{"compound": "triclinic C₁₈H₃₄MnN₄O₁₄", "space_group": "P1̄", "method": "r2SCAN+rVV10 shifted to the HSE06 gap", "lowest photon energy with direct absorption coefficient α_dir ≥ 1 μm⁻¹ [eV]": 5.12, "calculated E_onset − E_g [eV]": 1.64, "lowest photon energy with direct absorption coefficient α_dir ≥ 10 μm⁻¹ [eV]": 5.18, "direct optical absorption coefficient α at λ = 589 nm [per μm]": 0.00, "η_max of an ideal 0.5 μm thick solar cell (direct transitions only) [%]": 0.1}
{"compound": "orthorhombic LaSeCl", "space_group": "Pnma", "method": "PBEsol", "formation energy per atom [eV per atom]": -2.3}
{"compound": "hexagonal Sc₃Zn₄Si₂", "space_group": "P6̄2m", "method": "vdW-DF-cx", "atomic volume [Å^3/atom]": 16}
{"compound": "HfNF", "space_group": "R-3m", "method": "r2SCAN", "min. optical phonon freq. at Γ (imag. as negative) [cm^-1]": 117.0}
{"compound": "Cs2PaBr5Cl", "space_group": "I4mm", "method": "r2SCAN+rVV10", "Cs 5p electron count per atom (filled states)": 6.0, "band center ε_5p − E_VBM of occupied Cs states [eV]": -8.92, "Pa 6d electron count per atom (filled states)": 2.3, "Pa 5f electron count per atom (filled states)": 1.9, "band center ε_5f − E_VBM of occupied Pa states [eV]": -1.39, "Br 4p electron count per atom (filled states)": 5.4}
{"compound": "Se₅₃Sb₂₇Ge₂₀ glass", "method": "r2SCAN+rVV10", "remark": "a learned potential made the glass", "density [g cm⁻³]": 4.98}
{"compound": "tetragonal RbK₄Pu₃O₁₂", "space_group": "I4/m", "method": "r2SCAN+U", "calculated direct band gap [eV]": 1.41, "calculated energy gap including spin-orbit interaction [eV]": 1.17}
{"compound": "beta-berlinite (AlPO₄)", "method": "HSE06", "remark": "doubtful", "hole effective mass m_h* harmonically averaged over directions [m0]": 2.702}
{"compound": "hexagonal HfS₂", "space_group": "P6₃/mmc", "system": "Ce replacing Hf (Ce_Hf), in the growth limit that most favours this defect", "method": "r2SCAN+rVV10 with HSE06 band edges", "formation energy E_f of the defect with charge 0 for a Fermi level at the top of the valence band [eV]": 1.22, "formation energy E_f of the defect with charge -1 for a Fermi level at the top of the valence band [eV]": 2.81}
{"compound": "hexagonal MoRu₇", "space_group": "P6̄m2", "system": "(101̄1) face, 2 Ru termination above 2 Ru and 2 Ru", "method": "r2SCAN", "vacuum work function [eV]": 4.6}
{"compound": "tetragonal ordered GaP₀.₆As₀.₄", "space_group": "I4̄m2", "measured": "GaP0.6As0.4 (alloy, F-43m): band gap 2.1 eV (300 K)", "method": "PBEsol+D3(BJ)", "calculated bandgap [eV]": 1.3}
{"compound": "monoclinic CsNiScS₃", "space_group": "P2₁/m", "method": "r2SCAN+rVV10", "formation energy per atom [eV per atom]": -1.5}